Computed values

Q: What does r²SCAN give for LaAcAl₂O₆ in No. 51?
A: The magnetic moment per atom is 0.00 μ_B/atom.

As measured, unstrained MgH2 (P42/mnm) has a volume of 10.27 Å³/atom (diffraction).
Q: What does AM05 give for rutile-type magnesium hydride (-0.5% [110] uniaxial strain)?
A: The cell volume per atom is 10.1 Å³ per atom.